## NaNCO in R3m
DFT (r2SCAN) results
enthalpy of formation: -1.1 eV/atom
lab value: formation enthalpy = -405 kJ/mol (298.15 K, critically evaluated thermochemical data)

## hexagonal lithium zinc antimonide in P6_3mc, #186
DFT (r2SCAN) results
V/N: 20 Å3/atom